DFT results

Crystal, Symmetry, Case, Functional, Remark, Result, experiment
chromium heminitride (Cr₂N), #162, -, r2SCAN, without LO-TO splitting, highest phonon wavenumber at q = 0 (without LO–TO splitting) 625 1/cm, -
AsBaBiCa₂, #99, -, r2SCAN+rVV10 shifted to the HSE06 gap, -, "theoretical offset of the absorption onset above the band gap 0.18 eV; threshold energy for direct absorption of 10 per micrometer 2.33 eV; linear absorption coefficient (direct transitions, 589 nm) 4.1 per μm; η_max of an ideal 0.5 μm thick solar cell (direct transitions only) 21.3 %", -
Bi₂GeTe₄, #166, "+1.5% uniaxial strain along [1-100], other dimensions held", r2SCAN+rVV10, -, strain-induced change in total energy 1.723 meV atom⁻¹; tension-positive uniaxial stress 1.119 GPa, -
neptunium(IV) selenite (Np(SeO₃)₂), #14, -, r2SCAN, -, incompressibility 48 GPa, -
Ti3AlC2, P63/mmc, at 600 K, r2SCAN, "metallic, and in good metals electrons carry most of the heat; by r2SCAN, their part is 43 W/(m K) at 300 K; the lattice part leaves out scattering by electrons, so may be too high", "lattice thermal conductivity along the a axis 19 W/m·K; κ_L,b 19 W/m·K; lattice thermal conductivity along [001] 8.3 W/m·K", -
LaSn₃(100) (Pm3̄m)/CaO(100) (Fm3̄m), -, -, r2SCAN+rVV10, -, shortest nearest-neighbor distance across the interface 2.58 Å; interface dipole (ID) 1.58 eV, -
MnGa4As4Se, R3m, -, HSE06, -, V/N 23 Å³ per atom, -
HfO2, Pca21, Sr on Hf's site, PBE0, the host may rearrange around Sr_Hf(+1), E(1+/0) - E_VBM 1.09 eV, -
K₃NbSe₄, #62, "substitutional molybdenum impurity at the niobium site, in the growth that favours it most", r2SCAN+rVV10 with HSE06 band edges, -, ΔE_f(q = +1) with the Fermi energy at the VBM -1.36 eV; ΔE_f(q = 0) with the Fermi energy at the VBM -0.06 eV; ΔE_f(q = -1) with the Fermi energy at the VBM 2.02 eV, -
CrMoP, #189, -, r2SCAN, -, avg. Bader charge (Mo) 0.65 e; avg. Bader charge (Cr) 0.68 e; avg. Bader charge (P) -1.33 e, -
CuMg2F6, P42/mnm, -, r2SCAN, -, E_above_hull 25 meV atom⁻¹; cohesive energy E_c 4.54 eV/atom; density ρ 3.81 g/cc, -
Al₃Sc(111) on Al₂O₃(112̄0) (corundum type), -, -, r2SCAN+rVV10, -, film–substrate separation 1.70 Å, -
Ag₂Cl₆Te, #148, -, r2SCAN+rVV10 shifted to the HSE06 gap, -, "threshold energy for direct absorption of 1 per micrometer 3.56 eV; theoretical offset of the absorption onset above the band gap 0.11 eV; threshold energy for direct absorption of 10 per micrometer 3.60 eV; linear absorption coefficient (direct transitions, 589 nm) 0.00 per μm; η_max of an ideal 0.5 μm thick solar cell (direct transitions only) 1.0 %", -
HNTi, #216, +4.5% shear strain between [001] and [110], LDA, -, lowest zone-center optical phonon frequency (negative if imaginary) 202.2 1/cm, -
LiMg2ScSe4, P2/m, -, r2SCAN, -, electron effective mass for density of states calculations 1.1 mₑ; conduction band effective density of states N_c at room temperature 3e+19 cm^-3; energy difference between the first and second conduction bands 1.08 eV; hole effective mass 0.79 mₑ; hole DOS effective mass 1.5 mₑ; effective density of states in the valence band at room temperature 4.5e+19 cm^-3, -
NSc₃Sn, #221, -, r2SCAN, -, imaginary dielectric function ε_2 (interband only) at 3 eV 10; imaginary dielectric function ε_2 (interband only) at 5 eV 8.5, -
Cu₃O₆SnTl₂, #164, -, r2SCAN+U+rVV10, -, density ρ 7.61 g/cc; E_hull (compound itself excluded from the hull) 39 meV atom⁻¹, -
Ag₂GeHgTe₄, #121, (105) face, r2SCAN+rVV10, perhaps lowered by a distortion, surface energy per unit area 0.4 J m-2, -
Cd2SeS, P3m1, "S on Cd's site, site 1b at 1/3 2/3 0.48, in the growth that favours it most", r2SCAN+rVV10 with HSE06 band edges, -, ΔE_f(q = +2) with the Fermi energy at the VBM 1.35 eV; ΔE_f(q = +1) with the Fermi energy at the VBM 1.50 eV; ΔE_f(q = 0) with the Fermi energy at the VBM 2.06 eV; ΔE_f(q = -1) with the Fermi energy at the VBM 3.18 eV; ΔE_f(q = -2) with the Fermi energy at the VBM 4.68 eV, -
inverse perovskite OSnSr₃, -, -, r2SCAN+rVV10, -, average Bader volume of Sr 20.3 Å³; average Bader volume of Sn 56.9 Å³; average Bader volume of O 16.6 Å³, -
CaO₈P₂Zr, #12, on the lattice of SrZrP2O8, r2SCAN+D3(BJ), -, lowest zone-center optical phonon frequency (negative if imaginary) 38.33 1/cm; direction-averaged optical dielectric constant 2.922; zero-frequency electronic refractive index (directional average) 1.709, -
NiSi₂Y₂Zn, #25, -, PET-OMat-S (machine-learned potential), -, isotropic shear modulus μ (Hill approximation) 53.28 GPa; Hill-averaged Young's modulus 133.9 GPa; isotropic Poisson ratio (VRH) 0.256; longitudinal wave velocity of the polycrystalline aggregate 5.579 km s⁻¹; polycrystalline transverse sound velocity 3.194 km s⁻¹; θ_D from elastic constants 396.1 K, -
Ag₃BeF₅, #140, -, r2SCAN, -, electron eff. mass (ab plane) 0.46 mₑ; electron effective mass along c 0.49 mₑ, -
diindium trioxide (In₂O₃), #194, -, r2SCAN, -, V/N 13 Å³ per atom, In2O3 (R-3c): volume 12.61 Å³/atom (diffraction)